DFT results

Crystal; Symmetry; measured; Functional; Result
Rh2Zr2O7; Fd-3m; -; DFT (r2SCAN); "shear modulus 120 GPa; Young's modulus 312 GPa"
Sr2Fe2O7; Fd-3m; -; DFT (r2SCAN); "shear modulus 74 GPa; Young's modulus 191 GPa"
Fe2Ni6Ga; C2/m; -; DFT (r2SCAN); "shear modulus 82.8 GPa; Young's modulus 218 GPa; Poisson ratio 0.31; density 8.85 g/cm³; hydrostatic bulk modulus 195 GPa; universal anisotropy index 1.4"
Mg3Rb4H10; Cmce; -; DFT (r2SCAN); "shear modulus 16.2 GPa; Young's modulus 39.2 GPa; Poisson ratio 0.21; density 2.49 g/cm³; hydrostatic bulk modulus 22.3 GPa; universal anisotropy index 0.06"
ordered YMg0.25Zn0.75; Pmmm; -; DFT (r2SCAN); "shear modulus 33.6 GPa; Young's modulus 84.5 GPa; Poisson ratio 0.26; density 5.03 g/cm³; hydrostatic bulk modulus 58.4 GPa; universal anisotropy index 0.92"
LiInRh4O8; F-43m; -; DFT (r2SCAN); "shear modulus 48.9 GPa; Young's modulus 133 GPa; Poisson ratio 0.36; density 6.79 g/cm³; hydrostatic bulk modulus 165 GPa; universal anisotropy index 0.23"
AuZnF5; P-1; -; DFT (r2SCAN); "shear modulus 20.1 GPa; Young's modulus 51.5 GPa; Poisson ratio 0.28; density 6.09 g/cm³; hydrostatic bulk modulus 31.9 GPa; universal anisotropy index 4.8"
Ti3O5F; P-1; -; r2SCAN+U; "shear modulus 88.9 GPa; Young's modulus 229 GPa; Poisson ratio 0.29; density 4.12 g/cm³; hydrostatic bulk modulus 171 GPa; universal anisotropy index 1.4"
ZrPtSi; Pnma; -; DFT (r2SCAN); "shear modulus 109 GPa; Young's modulus 275 GPa; Poisson ratio 0.27; density 10.6 g/cm³; hydrostatic bulk modulus 196 GPa; universal anisotropy index 0.11"
BiPtMg; F-43m; -; DFT (r2SCAN); "shear modulus 32.9 GPa; Young's modulus 88.3 GPa; Poisson ratio 0.34; density 10.5 g/cm³; hydrostatic bulk modulus 92.1 GPa; universal anisotropy index 0.00"
Mn3B; I-4; -; DFT (r2SCAN); "shear modulus 117 GPa; Young's modulus 272 GPa; Poisson ratio 0.16; density 7.14 g/cm³; hydrostatic bulk modulus 133 GPa; universal anisotropy index 0.36"
RhTaS4; Pmn21; -; r2SCAN+rVV10; "shear modulus 24.4 GPa; Young's modulus 62.2 GPa; Poisson ratio 0.28; density 5.91 g/cm³; hydrostatic bulk modulus 34.4 GPa; universal anisotropy index 8.5"
CuIrZr; Cmcm; -; DFT (r2SCAN); "shear modulus 64.4 GPa; Young's modulus 173 GPa; Poisson ratio 0.35; density 11.7 g/cm³; hydrostatic bulk modulus 186 GPa; universal anisotropy index 0.21"
In2ZnZr; P4/mmm; -; DFT (r2SCAN); "shear modulus 57.3 GPa; Young's modulus 143 GPa; Poisson ratio 0.25; density 8.02 g/cm³; hydrostatic bulk modulus 94.1 GPa; universal anisotropy index 0.00"
Sc5PdZn4; P4/mmm; -; DFT (r2SCAN); "shear modulus 48.6 GPa; Young's modulus 123 GPa; Poisson ratio 0.27; density 5.36 g/cm³; hydrostatic bulk modulus 88.4 GPa; universal anisotropy index 0.81"
ordered Hg0.2Cd0.8Te; R3m; -; r2SCAN+rVV10; "shear modulus 13.5 GPa; Young's modulus 36.7 GPa; Poisson ratio 0.36; density 6.18 g/cm³; hydrostatic bulk modulus 42.8 GPa; universal anisotropy index 1.1"
Na4SnO4; P-1; -; r2SCAN+rVV10; "shear modulus 27 GPa; Young's modulus 69 GPa"
Al6CoSi2; P-62m; -; DFT (r2SCAN); "shear modulus 68.1 GPa; Young's modulus 168 GPa; Poisson ratio 0.23; density 3.38 g/cm³; hydrostatic bulk modulus 103 GPa; universal anisotropy index 0.10"
Ni4Mn; Immm; Ni4Mn (alloy, Fm-3m): Young's modulus 191 GPa (nanoindentation); DFT (r2SCAN); "shear modulus 90.1 GPa; Young's modulus 233 GPa; Poisson ratio 0.29; density 8.62 g/cm³; hydrostatic bulk modulus 188 GPa; universal anisotropy index 1.4"
double perovskite MoZnBa2O6; -; -; DFT (r2SCAN); "shear modulus 63 GPa; Young's modulus 164 GPa"
B6As; Pmna; -; DFT (r2SCAN); "shear modulus 140 GPa; Young's modulus 325 GPa"
Ge2Sb4Se3; R-3m; -; r2SCAN+rVV10; "shear modulus 22 GPa; Young's modulus 55 GPa"
Ti2La3O4N3; I-4m2; -; DFT (r2SCAN); "shear modulus 96.3 GPa; Young's modulus 246 GPa; Poisson ratio 0.28; density 6.42 g/cm³; hydrostatic bulk modulus 185 GPa; universal anisotropy index 0.07"
SnVP2O8; P21/m; -; r2SCAN+U; "shear modulus 47.4 GPa; Young's modulus 110 GPa; Poisson ratio 0.16; density 4.14 g/cm³; hydrostatic bulk modulus 54.4 GPa; universal anisotropy index 0.28"
Al3ZnIr4; R-3m; -; DFT (r2SCAN); "shear modulus 135 GPa; Young's modulus 342 GPa; Poisson ratio 0.27; density 14.2 g/cm³; hydrostatic bulk modulus 248 GPa; universal anisotropy index 0.02"
In2Pt3Sr; P6/mmm; -; DFT (r2SCAN); "shear modulus 57.1 GPa; Young's modulus 148 GPa; Poisson ratio 0.29; density 11.9 g/cm³; hydrostatic bulk modulus 116 GPa; universal anisotropy index 0.16"
AlMg14La; Amm2; -; DFT (r2SCAN); "shear modulus 9.8 GPa; Young's modulus 27.1 GPa; Poisson ratio 0.38; density 2.23 g/cm³; hydrostatic bulk modulus 38.9 GPa; universal anisotropy index 23"
Ca3UO6; R-3; -; DFT (r2SCAN); "shear modulus 43.1 GPa; Young's modulus 114 GPa; Poisson ratio 0.32; density 4.95 g/cm³; hydrostatic bulk modulus 103 GPa; universal anisotropy index 0.25"
La3ScO; Pm-3m; -; r2SCAN+rVV10; "shear modulus 32 GPa; Young's modulus 82 GPa"
PtPd2CaO6; Cmmm; -; DFT (r2SCAN); "shear modulus 69 GPa; Young's modulus 185 GPa"
Nb2Mo2O11; Cm; -; DFT (r2SCAN); "shear modulus 56 GPa; Young's modulus 148 GPa"
Ni4YB; P6/mmm; -; DFT (r2SCAN); "shear modulus 83.3 GPa; Young's modulus 216 GPa; Poisson ratio 0.29; density 7.62 g/cm³; hydrostatic bulk modulus 174 GPa; universal anisotropy index 0.05"